Computed values

When Al0.875Ga0.125Sb/AlAs0.0625Sb0.9375 on GaSb(001) is calculated with HSE06 + spin-orbit coupling, the conduction-band offset (AlAs0.0625Sb0.9375 minus Al0.875Ga0.125Sb) is 0.00601 eV, the valence-band offset (Al0.875Ga0.125Sb minus AlAs0.0625Sb0.9375) is 0.102 eV, the calculated Eg(Al0.875Ga0.125Sb) is 1.39 eV and the calculated Eg(AlAs0.0625Sb0.9375) is 1.50 eV.
When CuAu-type MgIn is calculated with TM, the cell volume per atom is 22.0 Å3/atom. As measured, MgIn (P4/mmm) has a volume of 23.03 Å³/atom (diffraction).
When CaYPd2Ga2 (P-3m1, no. 164) is calculated with r2SCAN meta-GGA, the Ga quadrupolar coupling magnitude is 59.2 MHz and the highest Ga NQR frequency is 29.6 MHz.
When AgZn2AlS4 (I-4, no. 82) is calculated with r2SCAN meta-GGA, the bulk modulus B0 is 76 GPa.
When Lu2Co2O7 (I4_1/a, no. 88) is calculated with r2SCAN+U, the EFG Vzz (Lu) is -30.3 ×10²¹ V/m², the Lu quadrupolar asymmetry parameter ηQ is 0.13, the Lu quadrupolar coupling magnitude is 2553 MHz, the highest Lu NQR frequency is 546 MHz, the EFG Vzz (Co) is 13.0 ×10²¹ V/m² and the Co quadrupolar asymmetry parameter ηQ is 0.88.
When BaBe2Ge2O7 (Pmn2_1, no. 31) is calculated with r2SCAN + spin-orbit coupling, the magnitude of the valence-band spin splitting is 6 meV and the magnitude of the conduction-band spin splitting is 0.00 meV.
We ran r2SCAN and HSE06 on Al3Sn(BO3)4 (R32, no. 155) and found that its maximum longitudinal piezoelectric stress coefficient is 0.04 C/m², its maximum longitudinal piezoelectric coefficient d33* is 0.1 pC/N, its maximum shear piezoelectric charge constant is 1.3 pC/N, its magnitude of dh is 0.0 pC/N, its piezoelectric voltage constant g33 maximized over crystal orientation is 0.5 mV m/N and its max. coupling kt² is 0.0 %.
We ran r2SCAN+rVV10 on Zn5In4Ga4S17 (I-4, no. 82) and found that its calculated bandgap is 1.98 eV.
We ran r2SCAN+rVV10 on CsRuHBr6 (P-1, no. 2) and found that its energy above the ground-state hull is 51 meV atom⁻¹, its energy of cohesion is 2.79 eV per atom and its ρ_calc is 4.42 g/cm^3.
We ran r2SCAN+rVV10 on CaMg2BiAs (P3m1) and found that its Bi quadrupolar coupling magnitude is 187 MHz, its highest Bi NQR frequency is 31.1 MHz, its EFG Vzz (As) is -2.77 ×10²¹ V/m², its As quadrupolar asymmetry parameter ηQ is 0.00, its As quadrupolar coupling magnitude is 20.9 MHz and its highest As NQR frequency is 10.4 MHz.
We ran r2SCAN meta-GGA on La2YAlO6 (R-3, no. 148) and found that its lowest q = 0 optical phonon frequency ν_opt (minus sign if imaginary) is 79.31 cm^-1, its κl,avg (300 K) is 2.115 W/(m·K), its κL perpendicular to c at 300 K is 2.215 W/(m·K), its phonon thermal conductivity along the c-axis at 300 K is 1.913 W/(m·K) and its average lattice thermal conductivity of the isotopically pure crystal at 300 K is 2.115 W/(m·K).
We ran r2SCAN+rVV10 on Cs6WCl12 (R-3) and found that its W–Cl nearest-neighbor distance is 2.30 Å and its Cs–Cl nearest-neighbor distance is 3.35 Å.
We ran r2SCAN + spin-orbit coupling on p-type transport in Sr4As2O (I4/mmm, no. 139) and found that its Seebeck coefficient S at T = 300 K and doping concentration 1e+18 cm⁻³ is 552 uV/K, its Seebeck coefficient S at T = 300 K and doping concentration 1e+19 cm⁻³ is 355 uV/K, its Seebeck coefficient S at T = 300 K and doping concentration 1e+20 cm⁻³ is 168 uV/K and its Seebeck coefficient S at T = 300 K and doping concentration 1e+21 cm⁻³ is 48 uV/K.
When SnGe3SeSTe2 (Pm, no. 6) is calculated with DFT (PBEsol), the mixing energy relative to SnGe3Se2Te2 and SnGe3S2Te2 in the R3m structure is 4.738 meV atom⁻¹.
We ran EAM (force field) on FeCoAl2 (Fm-3m, no. 225) (remark: without LO-TO splitting) and found that its highest optical phonon frequency at Γ is 285 cm^-1.
When Ca2IrAl (R3m, no. 160) is calculated with r2SCAN+rVV10, the interband ε2 at 0.5 eV is 58, the interband ε2 at 0.75 eV is 50, the interband ε2 at 1 eV is 16, the interband ε2 at 1.25 eV is 7.7, the interband ε2 at 1.5 eV is 4.7 and the interband ε2 at 2 eV is 9.5.
When Sr2RhN2 (I4/mmm) is calculated with r2SCAN meta-GGA, the L* is 65, the color coordinate a* is 1, the color parameter b* is -13 and the chroma C* is 14.
When boron arsenate (F-43m, no. 216) is calculated with r2SCAN meta-GGA, the cell volume per atom is 15.2 Å3/atom. In experiments on BAsO4 (P3121), the volume is 10.25 Å³/atom (diffraction).
We ran r2SCAN with HSE06 band edges on the NbGe2/CdSe(10-10) interface (remark: this method failed a lab check: a barrier's change between two contacts on one III–V crystal; this method failed a lab check: a barrier's change between two nitrides or other such compounds on Si or Ge) and found that its Schottky barrier Φn is -0.281 eV and its Schottky barrier Φp is 1.70 eV.
We ran HSE06 hybrid DFT on Zr3V3N4 (R32, no. 155) and found that its cell volume per atom is 11.8 Å3/atom.
When the neutral sulfur self-interstitial in Al2SSe2 (Imm2, no. 44) (45-site supercell) is calculated with HSE06 hybrid DFT, the calculated largest gap near EF is 3.149 eV and the calculated E_LUMO − E_HOMO is 3.149 eV.
We ran HSE06 on a learned potential's paths on magnesium vacancy diffusion in MgCd7Te8 (F-43m, no. 216) (ion charge: 2, path: the easiest) and found that its migration barrier via the ion's own sites only is 2.12 eV.
When Pt2RhGe (Fmmm) is calculated with r2SCAN meta-GGA, the electron occupation of the 4p subshell per germanium atom is 2.6 and the band center ε_4p − EF of occupied Ge states is -5.27 eV.
We ran r2SCAN + spin-orbit coupling on BaAg2SnSe2S2 (C2, no. 5) (remark: The undoped crystal's own electrons and holes change the coefficient by 10 μV/K or more up to 10¹⁸ per cm³ at 900 K, and the second set's often at heavier doping and lower temperature too. Those values hang on the gap, and on giving electrons and holes the same relaxation time. r2SCAN usually makes a gap too narrow. HSE06 gives these bands a gap of 1.10 eV) and found that its intrinsic conductivity normalised by the scattering time τ along the axis of highest σ at 300 K is 1.3e-05 ×10¹⁸ per Ω m s, its intrinsic conductivity normalised by the scattering time τ along the axis of highest σ at 600 K is 0.011 ×10¹⁸ per Ω m s, its intrinsic conductivity normalised by the scattering time τ along the axis of highest σ at 900 K is 0.13 ×10¹⁸ per Ω m s, its undoped σ/τ along the second-best conducting axis at 300 K is 1.1e-05 ×10¹⁸ per Ω m s, its undoped σ/τ along the second-best conducting axis at 600 K is 0.0089 ×10¹⁸ per Ω m s and its undoped σ/τ along the second-best conducting axis at 900 K is 0.11 ×10¹⁸ per Ω m s.